Cu1 Si1 Zr1 (space group Pnma, orthorhombic) / r²SCAN / zero point swelling: 0.47 % of volume / volume at 300 K: 15.58 Å³/atom / density at 300 K: 6.49 g/cm³ / static bulk modulus: 155 GPa / bulk modulus at 0 K: 152 GPa / bulk modulus at 300 K: 149 GPa
Al1 C1 Cr2 (space group R3m, rhombohedral) / r²SCAN / zero point swelling: 0.88 % of volume / volume at 300 K: 11.40 Å³/atom / density at 300 K: 5.21 g/cm³ / static bulk modulus: 163 GPa / bulk modulus at 0 K: 157 GPa / bulk modulus at 300 K: 154 GPa; vs expt.: Al1 C1 Cr2 (P63/mmc): density = 5.1 g/cm³, bulk modulus = 138 GPa (polycrystal, ultrasonic speeds of sound)